Al (100) grown on CoO (100)
functional: r2SCAN+rVV10
shortest distance across the interface: 1.82 Å
interface dipole Δ: 0.55 eV

ZrMoGe (Pnma)
functional: DFT-r2SCAN
average net Bader charge per Zr atom: 1.42 e
average net Bader charge per Mo atom: -0.12 e
average net Bader charge per Ge atom: -1.31 e

Y$_2$IrPd$_3$Ge$_4$ (No. 115)
functional: DFT-r2SCAN
width of the hyperbolic region: 0.00 eV
interband ε$_2$ averaged over 800–2500 nm: 27

Mg$_4$MnB$_{10}$ (No. 191)
functional: DFT-r2SCAN
ħω_p: 4.95 eV
rms band velocity at the Fermi level: 5.66 ×10⁵ m/s
product of resistivity and mean free path: 13.5 ×10⁻¹⁶ Ω m²
lowest plasma frequency ω$_p$: 2.00 eV
maximum plasma frequency: 5.89 eV
ρ$_{0λ}$ along the best axis: 9.57 ×10⁻¹⁶ Ω m²

montroydite (mercury monoxide) (No. 62), uniaxial [010] strain of -2.4%
functional: MS1
strong optical absorption onset E$_{onset}$ at 10 μm⁻¹: 2.770 eV
spectral reflectance at 589 nm: 22.45 %
index of refraction n for 589 nm light: 2.769
extinction coefficient at 589 nm: 0.279
index of refraction n for 193 nm light: 1.905
extinction coefficient at 193 nm: 1.100
expt.: unstrained HgO (yellow, Pnma): refractive index = 2.37

disodium disulfide (No. 187)
functional: DFT-HSE06
V/N: 22.8 Å^3/atom
expt.: NaS (R-3m): volume = 26.23 Å³/atom (diffraction)

Ta$_2$NbFe$_8$Ga (No. 156)
functional: r2SCAN with spin–orbit coupling
spin magnetisation: 1.17 T

ScNb$_6$Sn$_5$ (No. 166)
functional: DFT-r2SCAN
scandium electric field gradient (V$_{zz}$): -2.04 ×10²¹ V/m²
asymmetry parameter of the electric field gradient at Sc: 0.00
absolute value of the nuclear quadrupole coupling constant of scandium: 10.8 MHz
highest Sc NQR frequency: 2.32 MHz

RbBaTiTaO$_6$ (No. 36)
functional: DFT-r2SCAN
density: 6.65 g cm⁻³
energy relative to competing phases: 23 meV atom⁻¹
cohesive energy: 6.37 eV/atom

Ba$_2$Rh$_2$In (No. 15)
functional: DFT-r2SCAN
interband ε$_2$ averaged over 800–2500 nm: 26

ferroelectric orthorhombic zirconium(IV) oxide, Cl interstitial defect (Cl$_{i}$), defect formation energy minimized over growth conditions
functional: r2SCAN with HSE06 band edges
remark: further charges may be stable
formation energy at the VBM for charge state +3: 2.78 eV
formation energy at the VBM for charge state 0: 6.27 eV
formation energy at the VBM for charge state -1: 7.69 eV

TiIr$_7$ (No. 225), (001) biaxial strain, ε$_∥$ = +2%, ε$_⊥$ = 0
functional: PET-OMat-S (machine-learned potential)
lowest optical-branch frequency at the BZ center (negative for an imaginary mode): 84.68 cm-1

Zr$_2$CoRu (No. 123)
functional: DFT-r2SCAN
E$_{form}$: -0.50 eV/atom

ordered Hf$_{0.5}$Ti$_{0.5}$PdW (No. 44), +2.25% strain along [010], no Poisson relaxation
functional: SCAN
theoretical VBM–CBM gap: 0.00 eV

CaTa$_6$C$_3$S$_6$ (No. 12)
functional: DFT-HSE06
theoretical E$_g$^SOC: 0.00 eV

ordered Sn$_{0.875}$Si$_{0.125}$ (No. 160), +1.5% (11$\bar{2}$0) biaxial strain
functional: DFT-r2SCAN
DOS near E$_F$ (about ±0.2 eV): 0.050 states/eV per atom
strain energy per atom: 4.481 meV atom⁻¹
mean biaxial stress (tension positive): 1.382 GPa